At the DFT-r2SCAN level, AuMgY (P-62m, hexagonal) shows an elastic constant (C11) of 103 GPa, an elastic constant (C12) of 56.4 GPa, an elastic constant (C13) of 69.3 GPa, an elastic constant (C33) of 92.7 GPa and an elastic constant (C44) of 41.1 GPa.
At the r2SCAN+rVV10 level, YCeGeCl₂ (P3m1) shows a volume of 27.6 Å³/atom.
As measured, C7H8N2OS2 (P-1) has a volume of 11.48 Å³/atom (294 K, diffraction). According to r2SCAN+rVV10, C7H8N2OS2 (P-1) has a volume of 10.6 Å³/atom.
At the DFT-r2SCAN level, NiRu$_2$Sc$_4$Zn (R-3m, rhombohedral) shows a field gradient Vzz (Ni) of 0.45 ×10²¹ V/m², a field gradient's asymmetry (Ni) of 0.00, a quadrupole coupling size (Ni) of 1.77 MHz, a highest NQR line (Ni) of 0.883 MHz, a field gradient Vzz (Ru) of -1.06 ×10²¹ V/m² and a field gradient's asymmetry (Ru) of 0.00.
At the r2SCAN with HSE06 band edges level, C-site Si in α-magnesium sesquicarbide (Wyckoff position 4g (0.21, 0.88, 0), chemical potential limit giving the lowest defect formation energy) shows a formation energy with Fermi level at valence band top (charge +2) of 2.80 eV, a formation energy with Fermi level at valence band top (charge +1) of 2.25 eV and a formation energy with Fermi level at valence band top (charge 0) of 2.85 eV.
According to DFT-HSE06, Ba$_2$Ge$_2$Si (C2/m, monoclinic) has a calculated band gap of 0.00 eV.
At the PET-OMat-S (machine-learned potential) level, Co$_2$NbTa$_2$Ti$_2$W (P-4m2, tetragonal) (2/2 superlattice) shows a formation energy of -0.10 eV/atom.
At the DFT-HSE06 level, NbRu2Al (Fm-3m) (+0.8% uniaxial strain along [001]) shows an energy relative to the unstrained cell of 1.110 meV/atom and a uniaxial stress, positive in tension of 3.104 GPa.
At the DFT-r2SCAN level, Mg$_2$STe$_4$Zn$_3$ (R3m, rhombohedral) shows a lattice constant a of 4.311 Å, a lattice constant c of 53.43 Å, a density of 4.561 g/cm³ and a mean distance to the nearest neighbour of 2.587 Å.
According to PET-OMat-S (machine-learned potential), Ti2Sn (P63/mmc) (remark: without LO-TO splitting) has a highest zone-center phonon of 273 cm-1.
According to DFT-r2SCAN, Cu$_4$GaZn$_3$ (P4/mmm, tetragonal) has an electrons per atom (filled shells, Cu 3d) of 9.8, a band centre from the Fermi level (filled shells, Cu 3d) of -3.62 eV, an electrons per atom (filled shells, Zn 3d) of 10, a band centre from the Fermi level (filled shells, Zn 3d) of -7.89 eV, an electrons per atom (filled shells, Ga 4s) of 1.4 and a band centre from the Fermi level (filled shells, Ga 4s) of -7.44 eV.
At the OFR2 level, PtSnTe$_4$ (P-1, triclinic) shows a density of states within about 0.4 eV of the Fermi level of 0.290 states/eV per atom.
At the WC level, ZrZnSi (P-6m2) shows a density of states within about 0.2 eV of the Fermi level of 0.151 states/eV per atom and a mean Fermi velocity of 4.425 10⁵ m/s.
At the rigid-ion Morse (force field) level, Ba2ZrGeO6 (P4/mmm) shows a volume of 13.3 Å³/atom.
According to r2SCAN+rVV10 with HSE06 band edges, Ag-site Sr in AgCu$_2$Se$_4$Ta (P-42m, tetragonal) (at the defect's most favorable μ limit) has a formation energy with Fermi level in mid gap of 2.19 eV.
At the DFT-r2SCAN level, CaCu5-type Ni$_5$Th shows an interband ε2 (3 eV) of 13 and an interband ε2 (5 eV) of 9.6.